DFT results

| Formula | Space group | Case | Method | Result | lab value |
|---|---|---|---|---|---|
| C17H14N4S | P21, No. 4 | - | r2SCAN+rVV10 | mean net atomic charge of C from Bader analysis 0.15 e; mean net atomic charge of H from Bader analysis 0.13 e; mean net atomic charge of N from Bader analysis -1.07 e; mean net atomic charge of S from Bader analysis -0.03 e | - |
| B2 FeV | - | - | DFT (r2SCAN) | calculated electronic band gap 0.00 eV | - |
| Co2GdGe2 | I4/mmm, No. 139 | - | DFT (PBEsol) | cell parameter a 3.909 Å; unit cell dimension c 10.08 Å; mass density 9.060 g/cm3; mean distance to the closest neighbouring atom 2.457 Å | a = 3.99, c = 10.1 Å (ThCr2Si2-type tetragonal, 300 K, powder x-ray diffraction) |
| Zn2InGa4 | Immm | - | DFT (r2SCAN) | formation energy 0.09 eV per atom | - |
| B4Mn | Pnnm, No. 58 | - | DFT (r2SCAN) | modulus of rigidity 263 GPa; E 602 GPa | - |
| Fe3NaO5 | Pnnm, No. 58 | - | r2SCAN+U | ratio of bulk to shear moduli (K/G) 2.09; P-wave velocity V_P 6.87 km/s; transverse elastic wave velocity v_t 3.71 km/s; average elastic wave velocity v_m 4.14 km/s; θ_D 558 K; κ_min 1.6 W/m·K | - |
| CdCu6Si | P-6m2, No. 187 | - | DFT (r2SCAN) | ab-plane electron-phonon resistivity at 300 K 11.56 μΩ-cm; phonon-limited resistivity along the c axis at 300 K 6.834 μΩ-cm; λ_e-ph 0.369; mean free path of electrons at 300 K 11.27 nm | - |
| Cs3DyS6Tb2 | C2/m, No. 12 | substitutional fluorine on the sulfur site (FS), 4i site at (0.23, 0, 0.68), under the growth conditions most favorable for the defect | r2SCAN+rVV10 with HSE06 band edges | defect formation energy with E_F halfway between the VBM and CBM -0.45 eV | - |
| MgInRhO4 | P4122 | - | DFT (r2SCAN) | electron effective mass m_n* (density of states) 1.5 m₀; conduction band effective density of states N_c at 300 K 4.8e+19 per cm³; ΔE to next CB 0.00 eV; hole mass 3.1 m₀; density of states effective mass of holes 3.0 m₀; effective density of states in the valence band at 300 K 1.3e+20 per cm³ | - |
| brownmillerite Sr2In2O5 | Ima2 | - | DFT (r2SCAN) | modulus of rigidity 46.0 GPa; E 121 GPa; negative ratio of transverse to axial strain 0.32; mass density 5.74 g/cm3; bulk modulus 110 GPa; universal elastic anisotropy index 0.07 | - |
| Zn3Se2Te | Imm2 | - | hybrid DFT (HSE06) | cell volume per atom 25.0 A^3/atom | - |
| AlB2-type B2Sc | - | substitutional strontium on the scandium site (SrSc), 12.5% Sr-doped | SG4 | density of states N(E) averaged over approximately E_F ± 0.4 eV 0.312 states/eV per atom | - |
| HfZr3Fe4 | P4/mmm | - | DFT (r2SCAN) | imaginary dielectric function ε_2 (interband only) at 3 eV 21; imaginary dielectric function ε_2 (interband only) at 5 eV 13 | - |
| RhSc6Zn3 | P21/m, No. 11 | - | DFT (r2SCAN) | mean net atomic charge of Sc from Bader analysis 1.33 e; mean net atomic charge of Rh from Bader analysis -2.69 e; mean net atomic charge of Zn from Bader analysis -1.76 e | - |
| IrNiPt6 | I4/mmm, No. 139 | - | DFT (r2SCAN) | volume dependence of the magnetic moment, ∂ln m/∂ln V 1.48; bulk modulus 270 GPa | - |
| C8H8O4F2 | P-1 | - | hybrid DFT (HSE06) | calculated electronic band gap 3.29 eV | - |